formula  symmetry  system  experimental value  functional  remark  result
Zn5MgSe2Te4  P3m1  -2.4% biaxial strain in the (0001) plane  -  DD-RSH-CAM  -  calculated bandgap 1.8 eV
HgCu2SiS3Se  Cm  -  -  r²SCAN+D3(BJ)  -  calculated lowest direct bandgap 0.645 eV
PdB3  P-6m2  -  -  HSE06 hybrid DFT  -  N(E) within ~0.2 eV of E_F 0.253 states/eV per atom; average band velocity magnitude at E_F 6.610 10⁵ m/s
Bi2NdO4Br  P4/mmm  oxygen antisite on the bromine site, in the growth that favours it most  -  r²SCAN with HSE06 band edges  -  ΔE_f(q = -1) with the Fermi energy at the VBM 2.76 eV
Bi2AsN  P4/mmm  -  -  HSE06 hybrid DFT  -  formation energy 0.9 eV atom⁻¹
ordered Mg0.5Zn0.5Se  Pmn21  electrons as charge carriers  -  r²SCAN + SOC  -  (S²σ/τ)_max at room temperature 1.7 ×10¹⁰ W/(m K² s); (S²σ/τ)_max at T = 600 K 4.6 ×10¹⁰ W/(m K² s); (S²σ/τ)_max at T = 900 K 8.3 ×10¹⁰ W/(m K² s)
cubic Laves phase Co2Y  Fd-3m  -  Co2Y (amorphous): saturation moment per atom 1.07 μB (per Co atom, extrapolated to 0 K)  PBEsol+SOC  -  net magnetization 0.6 Bohr magnetons per atom
Na2CuAs  Cmcm  -  -  HSE06 hybrid DFT  -  calculated minimum direct energy gap 1.39 eV
Pt2Co2V  Cmcm  -  -  r2SCAN meta-GGA  -  V 3d electron count per atom (filled states) 3.8; mean energy of the filled vanadium 3d states measured from the Fermi level -2.52 eV; Co 3d electron count per atom (filled states) 7.7; mean energy of the filled cobalt 3d states measured from the Fermi level -2.57 eV; Pt 5d electron count per atom (filled states) 9.0; mean energy of the filled platinum 5d states measured from the Fermi level -4.16 eV
InAl3P3Sb  P3m1  -  -  sX-LDA  -  volume 23 Å^3/atom
zinc-blende GaP  F-43m  on the r2SCAN structure  band gap 2.25 eV (zincblende, 300 K)  r²SCAN with spin-orbit coupling  -  calculated bandgap 1.8 eV
C18H26N2Se2Sn  C2  -  -  r²SCAN+rVV10  -  N 2p electron count per atom (filled states) 3.6; band center ε_2p − E_VBM of occupied N states -4.44 eV; H 1s electron count per atom (filled states) 0.7; band center ε_1s − E_VBM of occupied H states -5.18 eV; Sn 5s electron count per atom (filled states) 1.3; band center ε_5s − E_VBM of occupied Sn states -6.11 eV
Ga2Cu4Ti3  P-62m  -  -  MACE-MPA-0 (machine-learned potential)  -  lowest q = 0 optical phonon frequency ν_opt (minus sign if imaginary) 81.57 cm-1
HgSrBaSb2  Cmc21  -  -  r²SCAN+rVV10  -  m*_DOS (electrons) 0.14 mₑ; electron effective density of states (Nc) at room temperature 1.4e+18 cm⁻³; energy of the next conduction band above the lowest one 0.50 eV; effective mass (holes) 0.30 mₑ; hole density-of-states effective mass 0.34 mₑ; effective density of states in the valence band at room temperature 5e+18 cm⁻³
MgAuGa  P-62m  -  -  r2SCAN meta-GGA  -  magnesium electric field gradient (V_zz) -0.46 ×10²¹ V/m²; Mg quadrupolar asymmetry parameter η_Q 0.00; unsigned quadrupole coupling constant (QCC) of Mg 2.23 MHz; highest Mg NQR frequency 0.669 MHz; gallium electric field gradient (V_zz) 5.65 ×10²¹ V/m²; Ga quadrupolar asymmetry parameter η_Q 0.33
In3RhBa  Cmmm  (110) slab, In termination above In and Ba and, on the other side, In termination above Ba  -  r2SCAN meta-GGA  -  average surface energy 0.85 J/m2; directionally averaged mean tensile surface stress f 0.2 N/m
Zn4V2O9  P21  interstitial Zn  -  r²SCAN with HSE06 band edges  -  zero-phonon line (ZPL) for hole capture at q = +1 2.80 eV
Mn5Co  P4/mmm  -  -  r2SCAN meta-GGA  -  CIELAB lightness 74; CIELAB a* 2; colour coordinate b* 0.00; chroma in the CIE L*a*b* colour space 2
Al8PdY2  P4/mmm  -  -  r2SCAN meta-GGA  -  N(E_F) 0.26 per eV per atom
CuCoBa2N2  Pmmm  -  -  AM05  doubtful: it includes the strain energy of another functional's geometry  formation energy -0.4 eV atom⁻¹
Zn2Cu2Ca3As4  P-3m1  vanadium substituting for zinc  -  r²SCAN with HSE06 band edges  -  zero-phonon line (ZPL) for hole capture at q = -1 0.47 eV; lattice relaxation energy for hole capture by the -1 charge state 0.21 eV; average phonon energy for hole capture in charge state -1 24 meV; lower bound on the electron–phonon coupling strength (Huang–Rhys S) for hole capture at defect charge -1 8.6; classical activation energy for non-radiative capture of a hole by the defect with charge -1 0.08 eV; luminescence peak if a centre of charge -1 captures a hole radiatively 0.26 eV
BaSiTeO6  P-31c  -  -  r2SCAN meta-GGA  -  hole effective mass in the ab plane 5.5 mₑ; hole effective mass along the c axis 6.2 mₑ
ordered Cd0.6Hg0.4S0.8Te0.2  Imm2  +1.5% biaxial strain in the (100) plane  -  r2SCAN meta-GGA  -  lowest q = 0 optical phonon frequency ν_opt (minus sign if imaginary) 14.54 cm-1
Al2Tc2LaB  P4/mmm  -  -  r2SCAN meta-GGA  -  La 5d partial density of states at the Fermi level per eV per La atom 0.48; La 4f partial density of states at the Fermi level per eV per La atom 0.079; Tc 4d partial density of states at the Fermi level per eV per Tc atom 1.06; Al 3p partial density of states at the Fermi level per eV per Al atom 0.17; B 2p partial density of states at the Fermi level per eV per B atom 0.084
C18H22N4O6  P-1  -  -  r²SCAN + SOC  -  valence-band spin-splitting energy 0.00 meV; spin-splitting parameter α of the valence band 0.00 eV Å; conduction band spin-splitting energy 0.00 meV; spin-splitting strength α in the conduction band 0.00 eV Å
Mo3IrLiO8  P63mc  temperature: 300  -  r²SCAN+U  -  lattice thermal conductivity along the c axis at room temperature (BTE, r2SCAN+U) 20.03 W/m·K
β-gallium monoselenide  P63/mmc  electrons as charge carriers  -  r²SCAN + SOC  -  Seebeck coefficient at 900 K and a carrier concentration of 1e+18 cm⁻³ -688 uV/K; Seebeck coefficient at 900 K and a carrier concentration of 1e+19 cm⁻³ -490 uV/K; Seebeck coefficient at 900 K and a carrier concentration of 1e+20 cm⁻³ -298 uV/K; Seebeck coefficient at 900 K and a carrier concentration of 1e+21 cm⁻³ -128 uV/K
CaPdP  P63/mmc  -1% biaxial strain in the (10-10) plane  -  PET-OMat-S (machine-learned potential)  -  E_strained − E_unstrained 1.050 meV per atom; ⟨σ_∥⟩ (tension positive) -0.869 GPa
Pt5CaP  P4/mmm  -  -  r2SCAN meta-GGA  -  calculated band gap in the presence of spin-orbit coupling 0.00 eV
AlPtZr2  Amm2  -  -  r2SCAN meta-GGA  -  N(E_F) 0.95 per eV per atom
spinel cadmium aluminum oxide  Fd-3m  -  formation enthalpy -1917 kJ/mol (298 K, Kubaschewski's thermochemical tables)  DFT-LDA  -  formation energy -2.8 eV atom⁻¹
LaSbS2Br2  P21/c  lanthanum antisite on the antimony site, site 4e at 0.23 0.05 0.96  -  HSE06 hybrid DFT  -  (+2/0) thermodynamic transition level above the valence band edge 0.98 eV; (+2/0) thermodynamic transition level below the conduction band edge 2.00 eV